First-principles data

When Sc4SiCSb (Cmcm) is calculated with r²SCAN, the density of states at the Fermi level with spin-orbit coupling is 0.69 per eV per atom.
We ran r²SCAN on Ti$_2$Ru$_5$GeB$_2$ (P4/mbm, #127) and found that its absorptive part of the interband relative permittivity at 0.5 eV is 39, its absorptive part of the interband relative permittivity at 0.75 eV is 21, its absorptive part of the interband relative permittivity at 1 eV is 17, its absorptive part of the interband relative permittivity at 1.25 eV is 13, its absorptive part of the interband relative permittivity at 1.5 eV is 19 and its absorptive part of the interband relative permittivity at 2 eV is 29.
When La$_2$Rh$_3$CuAs$_4$ (P$\bar{4}$m2, #115) is calculated with r²SCAN, the NN Rh–As separation is 2.45 Å, the NN Cu–As separation is 2.53 Å and the NN La–As separation is 3.27 Å.
We ran r²SCAN on ordered ScMg$_{0.75}$Zn$_{0.25}$ (P4/mmm, #123) and found that its heat of formation is -0.12 eV per atom.
We ran PBEsol on Y$_6$ScInN$_8$ (C2/m, #12) (+2% biaxial strain in the (001) plane, other dimensions held) and found that its total energy per atom referenced to zero strain is 13.70 meV/atom and its average in-plane normal stress (+ tensile, − compressive) is 7.854 GPa.
When Ca4GeS5 (I4) is calculated with r²SCAN, the electron effective mass for density of states calculations is 0.90 mₑ, the N$_c$ at 300 K is 2.1e+19 cm^-3, the energy distance from the lowest conduction band to the next is 0.49 eV, the effective mass of a hole (m*$_h$) is 0.90 mₑ, the density of states effective mass of holes is 3.4 mₑ and the valence-band effective DOS at 300 K is 1.6e+20 cm^-3.
We ran r²SCAN on AmSiF$_7$ (P2$_1$, #4) and found that its E above hull is 0.0 meV/atom, its cohesive energy is 5.14 eV per atom, its crystallographic density D$_x$ is 5.65 g/cm^3 and its formation energy with SOC is -3.693 eV per atom.
We ran HSE06 on Ni$_3$AgInBi (P$\bar{6}$m2, #187) and found that its computed energy band gap is 0.00 eV.
When Sr$_6$ZrO$_8$ (Fm$\bar{3}$m, #225) (temperature: 520, mass of: O, mass: 70.0) is calculated with Boltzmann equation in r²SCAN, with O's mass set to 70, the κ$_l$,avg (520 K, BTE, r2SCAN, mass of one element modified) is 2.22 W/(m K), the maximum directional κ$_L$ at 520 K from the r2SCAN phonon Boltzmann transport equation with one element's mass modified is 2.22 W/(m K), the r2SCAN BTE phonon thermal conductivity κ$_{ph}$ in the direction of poorest heat conduction at 520 K, with one element assigned a different mass is 2.22 W/(m K), the lattice thermal conductivity anisotropy κ$_{max}$/κ$_{min}$ at 520 K with one element's mass changed (BTE, r2SCAN) is 1.00, the isotopically pure average lattice thermal conductivity at 520 K (r2SCAN, BTE, one element's mass changed) is 2.22 W/(m K) and the mean fractional linewidth ⟨Γ/ω⟩ at T = 520 K from the phonon BTE (r2SCAN, one element assigned a different mass) is 3.20 %.
We ran r²SCAN+rVV10 on La$_6$Ge$_3$SeS$_2$ (C2/m, #12) and found that its ρλ figure of merit along the worst transport axis is 155 ×10⁻¹⁶ Ω m².
When the Al$_{0.6875}$In$_{0.3125}$As/GaSb$_{0.4375}$As$_{0.5625}$ heterojunction, pseudomorphic on AlP$_{0.5}$Sb$_{0.5}$(001) is calculated with HSE06 with spin–orbit coupling, the conduction band offset ΔE$_c$ (positive if lower in Al0.6875In0.3125As) is -0.319 eV, the valence band offset ΔE$_v$ (positive if lower in GaSb0.4375As0.5625) is -0.752 eV, the computed band gap of Al0.6875In0.3125As is 1.851 eV and the computed band gap of GaSb0.4375As0.5625 is 0.781 eV.
When Zr6TiIn5 (P2/m) is calculated with r²SCAN, the log-log slope of magnetic moment versus volume is 1.18 and the bulk modulus is 99.9 GPa.
When tetragonal zircon BiVO$_4$ (I4$_1$/amd, #141) (+1.6% biaxial strain in the (100) plane) is calculated with HSE06+BSE, the E$_b$^exc of the direct-exciton ground state is 0.624 eV, the energy of the first bright exciton is 3.440 eV and the refractive index at 589 nm including excitonic effects is 2.443. Experiment gives unstrained BiVO4 (phase not stated) a refractive index of 2.45 (at 670 nm, mean index).
When TaS$_2$(0001) (P6$_3$/mmc) deposited on NaInSe$_2$(10$\bar{1}$4) (R$\bar{3}$m) is calculated with r²SCAN+rVV10 (remark: this method failed a lab check: work of separation), the W$_{sep}$ is 0.336 J/m2.
When Zr$_2$ZnC (Cmcm, #63) is calculated with r²SCAN, the heat of formation is -0.69 eV per atom.
When CeIn$_2$GaI$_6$ (R3, #146) is calculated with r²SCAN+U, the Ce local moment is 1.03 μ_B.
When Ba$_5$Pd$_2$Sn (I4/mcm, #140) is calculated with r²SCAN, the total magnetic moment per atom is 0.05 μB per atom.
We ran OFR2 on Cu substituting for Zn in CdSnZnO3 (P21/m) (1 in 4) and found that its total magnetic moment per cell is 1 μ_B and its maximum local spin moment is 0.560 μ_B.
We ran HSE06 on C on S's site in 2H-WS2 (P63/mmc) (remark: further charges may be stable) and found that its zero-phonon transition energy for electron capture by the q = 0 defect is 0.87 eV, its relaxation energy for electron capture in charge state 0 is 0.08 eV, its mean phonon energy of the q → q − 1 electron-capture transition with q = 0 is 65 meV, its HR factor S, lower limit (e⁻ capture, charge state 0) is 1.3, its configuration-coordinate crossing-point barrier for electron capture by the 0 charge state is 1.88 eV and its PL band maximum ħω_max for radiative capture of a CBM electron in charge state 0 is 0.79 eV.
We ran r²SCAN+rVV10 on the AgGaSe$_2$(101) (I$\bar{4}$2d)/MgGeP$_2$(101) (I$\bar{4}$2d) heterojunction, coincidence cell 2 (remark: this method missed its lab check) and found that its valence band offset ΔE$_v$ (positive if lower in MgGeP$_2$) is 0.26 eV and its conduction band offset ΔE$_c$ (positive if lower in MgGeP$_2$) is -0.61 eV.
When Nb$_3$Ge(100) (Pm$\bar{3}$n) deposited on MgSiAs$_2$(001) (I$\bar{4}$2d) is calculated with r²SCAN+rVV10 (remark: this method failed a lab check: work of separation), the W$_{sep}$ is 3.02 J/m2.
When Sc$_4$Co$_2$Ru (R$\bar{3}$m, #166) is calculated with r²SCAN with spin–orbit coupling, the Ru orbital moment for magnetization along the c axis is 0.003 μ_B and the orbital magnetic moment of ruthenium with spins along the a axis is 0.005 μ_B.
We ran an estimate of Ce³⁺'s light (r²SCAN+U ΔSCF and a learned potential's force constants, scaled to measurement) on Li$_3$SrCaPN$_4$ (P2$_1$, #4) (site: Sr) and found that its estimated Ce³⁺ 5d→4f emission energy is 2.15 eV.
When C$_{16}$H$_{20}$MnN$_2$O$_{18}$ (P$\bar{1}$, #2) is calculated with r²SCAN+U+rVV10, the E above hull is 239 meV/atom and the crystallographic density D$_x$ is 1.86 g/cm^3.